According to DFT-PBEsol, Ni3Sn (space group Fm-3m) (at 16 GPa) has a density of states within about 0.2 eV of the Fermi level of 0.621 states/eV per atom and a mean Fermi velocity of 5.127 10⁵ m/s. At the DFT-HSE06 level, a neutral O vacancy (next to 1 Mo) in La3MoO6 (space group R-3) (40-atom cell) (remark: not the ground state) shows a calculated widest gap near the Fermi level of 1.756 eV, a calculated gap between filled and empty levels of 1.756 eV, a net spin moment of the cell of 12 μB and a largest spin moment on one atom of 2.043 μB. At the HSE06 + spin-orbit coupling level, electrons in the conduction band of orthorhombic LaV3O9 (space group C2221) shows a Seebeck coefficient at 300 K (doping 1e+18 per cm³) of -647 μV/K, a Seebeck coefficient at 300 K (doping 1e+19 per cm³) of -450 μV/K, a Seebeck coefficient at 300 K (doping 1e+20 per cm³) of -257 μV/K and a Seebeck coefficient at 300 K (doping 1e+21 per cm³) of -85 μV/K. According to DFT-r2SCAN, HfZr3C2Sb2 (space group P3m1) has a states at Fermi level with spin-orbit coupling of 0.48 per eV per atom. According to DFT-r2SCAN, rhombohedral Sc8P3NS4 (space group R-3m) has a permittivity at 633 nm (ε1) of 4.2 and a permittivity at 633 nm (ε2) of 3.4. According to r²SCAN+rVV10, C6H8CdClO3P (space group C2/c) has a mean electron mass of 2.00 electron masses. At the DFT-HSE06 level, the complex formed by an Y vacancy and an interstitial H atom in cubic Y2O3 (space group Ia-3) shows a transition level above valence band (-2/-4) of 4.92 eV and a transition level below conduction band (-2/-4) of 0.74 eV. At the DFT-r2SCAN level, rhombohedral Pd3Ga2S2 (space group R-3m) shows a plasma frequency of 3.14 eV, a rms Fermi velocity of 4.54 ×10⁵ m/s, a resistivity times mean free path of 24.1 ×10⁻¹⁶ Ω m², a lowest plasma frequency of 3.13 eV, a highest plasma frequency of 3.18 eV and a resistivity times mean free path along best axis of 22.5 ×10⁻¹⁶ Ω m². According to DFT-r2SCAN, ZrIr (space group P21/m) has a volume of 18.1 Å³ per atom. In experiments on ZrIr (Pm-3m), the volume is 18.26 Å³/atom (diffraction). According to DFT-HSE06, F on the Se site in monoclinic As2SeS2 (space group P21/c) has a transition level above valence band (+1/0) of 1.10 eV, a transition level below conduction band (+1/0) of 0.69 eV, a transition level above valence band (0/-1) of 1.38 eV and a transition level below conduction band (0/-1) of 0.41 eV. At the DFT-r2SCAN level, LaAgAuIn (space group F-43m) shows a wavelength (dip in reflectance) of 450 nm and a reflectance (dip in reflectance) of 31 %. At the r²SCAN+rVV10 level, AgTe2Se (space group I4mm) shows an interband ε2 (0.5 eV) of 192, an interband ε2 (0.75 eV) of 37, an interband ε2 (1 eV) of 17, an interband ε2 (1.25 eV) of 14, an interband ε2 (1.5 eV) of 18 and an interband ε2 (2 eV) of 23. According to DFT-PBEsol, tetragonal Ba2ScTaO6 (space group P4/mmm) (remark: doubtful) has a mean electronic relative permittivity of 5.165 and a long-wavelength refractive index (mean over directions) of 2.273. According to DFT-r2SCAN, monoclinic SrMg3Ge2 (space group C2/m) has a states at the Fermi level of 0.29 per eV per atom. At the PET-MAD, harmonic, on a structure that the potential relaxed and DFT didn't level, ZnZrN (space group P4/nmm) shows a lowest optical phonon at Γ (negative if imaginary) by a learned potential of 11 cm⁻¹, a highest phonon at Γ without the LO shift by a learned potential of 509 cm⁻¹, a lowest phonon among the waves that double the cell (negative if imaginary) by a learned potential of -58 cm⁻¹, a most imaginary phonon (negative, or 0 if there is none) by a learned potential of -58 cm⁻¹ and a top of the phonon spectrum by a learned potential of 511 cm⁻¹. At the DFT-r2SCAN level, orthorhombic ZrNiSi3 (space group Cmmm) shows a shear modulus of 100 GPa, a Young's modulus of 248 GPa, a Poisson ratio of 0.24, a density of 5.20 g/cm³, a hydrostatic bulk modulus of 154 GPa and a universal anisotropy index of 0.15. At the r²SCAN+U+rVV10 level, Cs4Bi2MnCl12 (space group R-3m) shows a band centre from the valence band top (filled shells, Mn 3d) of -2.98 eV, an electrons per atom (filled shells, Cl 3p) of 5.6 and a band centre from the valence band top (filled shells, Cl 3p) of -2.18 eV. According to r²SCAN+D3(BJ), monoclinic C8H10 (space group P21/c) (at 2 GPa) (remark: doubtful) has a hole mass (harmonic mean over directions) of 3.765 m_e. According to DFT-HSE06, a random alloy of CdS0.75Se0.25 (space group P63mc) has a calculated band gap of 2.02 eV. According to r²SCAN+U, tetragonal PaPuO4 (space group I41/amd) has an other spins edge below the valence band top of 2.82 eV and an other spins edge above the conduction band bottom of 0.08 eV. According to DFT-PBEsol, RbNaZnS2 (space group C2/c) has a lowest optical phonon at the zone centre (negative if imaginary) of 41.92 cm⁻¹, a mean electronic relative permittivity of 4.115 and a long-wavelength refractive index (mean over directions) of 2.029. At the DFT-HSE06 level, triclinic MgCrV(PO4)2F2 (space group P1) shows a calculated least direct gap of 3.28 eV. At the rVV10 level, P on the S site (site 2 of 8) in trigonal TiMo2VS8 (space group P3m1) (1 in 24) shows a substitution energy of 2.02 eV. According to r²SCAN+rVV10, HfO2(100) [P42/nmc]/CaSb2O6(10-12) [P-31m] has a work of separation of 1.84 J/m², a shortest distance across of 1.99 Å and an interface dipole of -0.64 eV. According to DFT-r2SCAN, monoclinic FeNi (space group C2/m) has an interband ε2 (0.5 eV) of 40, an interband ε2 (0.75 eV) of 28, an interband ε2 (1 eV) of 24, an interband ε2 (1.25 eV) of 27, an interband ε2 (1.5 eV) of 27 and an interband ε2 (2 eV) of 22. At the HSE06 + spin-orbit coupling level, electrons in the conduction band of monoclinic BaScF5 (space group C2/c) (remark: The electrons are so heavy that they may hop rather than move in bands, which the calculation assumes) shows a highest power factor over relaxation time (300 K) of 8.1 ×10¹⁰ W/(m K² s), a highest power factor over relaxation time (600 K) of 8.3 ×10¹⁰ W/(m K² s) and a highest power factor over relaxation time (900 K) of 7.2 ×10¹⁰ W/(m K² s). According to DFT-PBEsol, rutile HfO2 has a shear modulus of 103 GPa and a Young's modulus of 268 GPa. Experimentally, HfO2 (P21/c) has a shear modulus of 109.2 GPa (powder, sonic resonance at room temperature). Experimentally, HfO2 (monoclinic, P21/c) has a Young's modulus of 240 GPa (298 K). At the DFT-r2SCAN level, monoclinic PdCuZn6 (space group C2/m) shows a mean Bader basin volume (Pd) of 17.8 Å³, a mean Bader basin volume (Cu) of 13.4 Å³ and a mean Bader basin volume (Zn) of 13.3 Å³. At the DFT-HSE06 level, rhombohedral Sc4Au3Tl (space group R-3m) (at 3 GPa) shows a density of states within about 0.2 eV of the Fermi level of 0.499 states/eV per atom. According to r²SCAN+rVV10, orthorhombic Sr2BiMnSe5 (space group Cmc21) has a calculated band gap with spin-orbit coupling of 0.00 eV. At the DFT-r2SCAN level, monoclinic ScGaTi2NbSbO12 (space group Cm) shows a density of 5.16 g/cm³, an energy above competing phases of 37 meV/atom and a cohesive energy of 6.09 eV/atom. At the DFT-r2SCAN level, tetragonal BaCu8P4 (space group I4/m) shows a shear modulus of 41.0 GPa, a Young's modulus of 108 GPa, a Poisson ratio of 0.32, a density of 6.48 g/cm³, a hydrostatic bulk modulus of 102 GPa and a universal anisotropy index of 0.34.